amorphous La2O3, interstitial Au by HSE06 (remark: this method missed its lab check; a learned potential made the glass) → SD of vertical charge transition level from E$_{VBM}$ across defect sites (q: +3 → +2) 0.20 eV, SD of vertical charge transition level from E$_{VBM}$ across defect sites (q: +2 → +1) 0.83 eV, SD of vertical charge transition level from E$_{VBM}$ across defect sites (q: 0 → +1) 0.60 eV, SD of vertical charge transition level from E$_{VBM}$ across defect sites (q: 0 → -1) 0.44 eV, SD of vertical charge transition level from E$_{VBM}$ across defect sites (q: -1 → 0) 0.30 eV
HfAg$_2$TeO$_6$ in R3, free holes by r2SCAN + spin-orbit coupling (remark: The undoped crystal's own electrons and holes change the coefficient by 10 μV/K or more up to 10¹⁹ per cm³ at 900 K, and the second set's often at heavier doping and lower temperature too. Those values, of which some even have their sign reversed, hang on the gap, and on giving electrons and holes the same relaxation time. r2SCAN usually makes a gap too narrow. HSE06 gives these bands a gap of 2.31 eV) → maximum PF/τ at 300 K 22 ×10¹⁰ W/(m K² s), maximum PF/τ at 600 K 23 ×10¹⁰ W/(m K² s), maximum PF/τ at 900 K 22 ×10¹⁰ W/(m K² s)
Cu$_2$CaSi$_8$O$_{20}$ in P$\bar{4}$2$_1$c by r2SCAN → first-neighbor distance r(Si–O) 1.60 Å, first-neighbor distance r(Cu–O) 1.79 Å, first-neighbor distance r(Ca–O) 2.41 Å
CuBe3O4 in I-42m, double counting: following, bands: r2scan, kelvin: 600 by r2SCAN+DMFT at 600 K → relative DMFT spectral weight of the magnetic ions at the poorer gap edge (taken as 0 for no gap or a gap set by a wide band) 46 %
CuRa$_2$Br$_6$ in P2$_1$/c by r2SCAN+U+rVV10 → ΔE$_f$ -1.8 eV per atom
Na3LiTh2S6 in C2/m by r2SCAN shifted to the HSE06 gap → lowest photon energy with direct absorption coefficient α$_{dir}$ ≥ 1 μm⁻¹ 3.96 eV, calculated absorption onset energy minus bandgap 0.22 eV, lowest photon energy with direct absorption coefficient α$_{dir}$ ≥ 10 μm⁻¹ 4.19 eV, α$_{direct}$ at λ = 589 nm 0.00 per μm, photovoltaic efficiency limit of a 0.5 μm film from direct optical transitions 0.1 %
rock-salt CsF in Fm-3m, on the r2SCAN structure by LC-ωPBE → calculated band gap 12.7 eV [measured: band gap 9.9 eV (rocksalt)]
EuMnO3 in Pnma by RPBE → lattice parameter along the a axis 5.532 Å, unit-cell parameter b 7.769 Å, c-axis length 5.475 Å [measured: a = 5.866, b = 7.448, c = 5.34 Å (diffraction, on the paper's own axes)]
Ga$_2$ZnCuCa in I$\bar{4}$m2 by r2SCAN → mean Bader effective charge Q$_B$ of Ca 1.40 e, mean Bader effective charge Q$_B$ of Cu -0.38 e, mean Bader effective charge Q$_B$ of Zn -0.16 e, mean Bader effective charge Q$_B$ of Ga -0.43 e
Mg4P6N12S in I-43m, electrons by HSE06 + spin-orbit coupling → Seebeck coefficient α for a doping density of 1e+18/cm³ at 900 K -552 μV K⁻¹, Seebeck coefficient α for a doping density of 1e+19/cm³ at 900 K -355 μV K⁻¹, Seebeck coefficient α for a doping density of 1e+20/cm³ at 900 K -172 μV K⁻¹, Seebeck coefficient α for a doping density of 1e+21/cm³ at 900 K -74 μV K⁻¹
Ti7Cl16 in P21/c by r2SCAN+U → elastic constant C$_{11}$ 37.2 GPa, elastic constant C$_{12}$ 5.5 GPa, elastic constant C$_{13}$ 10.3 GPa, elastic constant C$_{22}$ 24.2 GPa, elastic constant C$_{23}$ 9.2 GPa, elastic constant C$_{33}$ 26.4 GPa
Ga$_9$Fe$_2$Ba in P6/mmm by r2SCAN → ε″ (interband, 0.5 eV) 26, ε″ (interband, 0.75 eV) 28, ε″ (interband, 1 eV) 31, ε″ (interband, 1.25 eV) 34, ε″ (interband, 1.5 eV) 36, ε″ (interband, 2 eV) 41
ZrGaLiCl$_6$ in P$\bar{3}$1c by r2SCAN+rVV10 → m$_e$* (∥ ab) 1.7 m0, m$_e$* along c 1.1 m0
NiAs-type RhTe by r2SCAN → 450 nm reflectance 46 %, 550 nm reflectance 60 %, 633 nm reflectance 62 %, 650 nm reflectance 62 %
CsAmCl3 in P4/mbm by r2SCAN+rVV10 → distance to the convex hull 24 meV/atom, cohesive energy per atom 3.93 eV per atom, ρ 4.71 g/cc, formation enthalpy with spin-orbit coupling -2.420 eV per atom
IrRhTa$_6$ in Pm$\bar{3}$ by PBEsol + spin-orbit coupling → highest phonon energy ħω_max 33 meV
Na$_2$RbBO$_3$ in Pmmn, O self-interstitial, in the growth regime where the defect forms most readily by r2SCAN with HSE06 band edges (remark: further charges may be stable) → formation energy ΔE$_f$ with the Fermi level at the center of the bandgap 2.20 eV
AgHf in P4/nmm by rMS-RPBEl → electronic DOS in a window of about ±0.2 eV centered on the Fermi energy 0.533 states/eV per atom, average band velocity magnitude at E$_F$ 4.856 10⁵ m/s
Rb$_5$OBr in C2/c by r2SCAN+rVV10 → density of electronic states at ε$_F$ 0.34 per eV per atom
AlRhNpO6 in P42nm by r2SCAN+U → first-neighbor distance r(Al–O) 1.89 Å, first-neighbor distance r(Rh–O) 2.02 Å, first-neighbor distance r(Np–O) 2.06 Å
CIPS (CuInP2S6) in Cc by r2SCAN+rVV10 and r2SCAN (remark: signs depend on the cell's orientation) → piezoelectric strain tensor component d$_{31}$ -0.5 pC/N, piezoelectric strain tensor component d$_{32}$ -0.8 pC/N, piezoelectric strain tensor component d$_{33}$ 9.3 pC/N, piezoelectric strain tensor component d$_{35}$ 7.2 pC/N
InNbRh$_2$ in Fm$\bar{3}$m by r2SCAN → ε″ (interband, 0.5 eV) 52, ε″ (interband, 0.75 eV) 43, ε″ (interband, 1 eV) 27, ε″ (interband, 1.25 eV) 20, ε″ (interband, 1.5 eV) 14, ε″ (interband, 2 eV) 20
Mo2Ni9Zn in P4/mmm by r2SCAN → ε″ (interband, 3 eV) 20, ε″ (interband, 5 eV) 6.7
BaMg2As2O8 in R-3 by PET-OMat-S+D3(BJ) (machine-learned potential) → minimum optical phonon frequency ω$_{min}$ at the Γ point (imaginary modes negative) 76.67 cm⁻¹, lattice thermal conductivity (κ$_{xx}$ + κ$_{yy}$ + κ$_{zz}$)/3 at 300 K 2.697 W/(m·K), κ$_{ph}$(300 K) perpendicular to the c axis 3.362 W/(m·K), lattice contribution to the c-axis thermal conductivity at 300 K 1.366 W/(m·K), average κ$_L$ at 300 K (isotopically pure) 2.714 W/(m·K)
Rb2VF4 in I4/mmm by r2SCAN+U → ΔE$_f$ -3.0 eV per atom
Gd2Cu2O2TeSe in P4mm by r2SCAN shifted to the HSE06 gap → ordinary index n$_o$ at 589 nm (E ⊥ c) 3.10, refractive index at 589 nm for light polarized along c 2.96
Cu$_3$YPb$_2$Ba$_2$O$_8$ in P222$_1$ by r2SCAN+U → V$_{zz}$ at the Y nucleus -1.52 ×10²¹ V/m², asymmetry parameter of the electric field gradient at Y 0.41
Hf3ZrO8 in C2/m by DD-RSH-CAM+SOC → calculated smallest direct gap 6.779 eV
PdTi$_6$As$_2$ in P$\bar{6}$2m by r2SCAN → Ti 3d PDOS at E$_F$ (states/eV/Ti atom) 1.08, Pd 4d PDOS at E$_F$ (states/eV/Pd atom) 0.15, As 4s PDOS at E$_F$ (states/eV/As atom) 0.006, As 4p PDOS at E$_F$ (states/eV/As atom) 0.056
YMg14Hf in Amm2 by r2SCAN → plasma frequency ω$_p$ 4.09 eV, Fermi velocity v$_F$ (rms) 5.29 ×10⁵ m/s, electrical resistivity times electron MFP 17.3 ×10⁻¹⁶ Ω m², minimum plasma energy ħω_p 2.73 eV, plasma frequency along the direction where it is highest 4.73 eV, ρλ along the most favorable axis 13.4 ×10⁻¹⁶ Ω m²
AgGdBaSe$_2$S in Cmcm by r2SCAN+rVV10 → energy offset ΔE to the next same-spin valence band 0.04 eV
ordered MgTe$_{0.75}$S$_{0.25}$ in Pmn2$_1$, N atom occupying a S lattice site by r2SCAN+rVV10 with HSE06 band edges (remark: further charges may be stable) → (0/-1) thermodynamic transition level above the valence band edge 0.77 eV, (0/-1) thermodynamic transition level below the conduction band edge 2.57 eV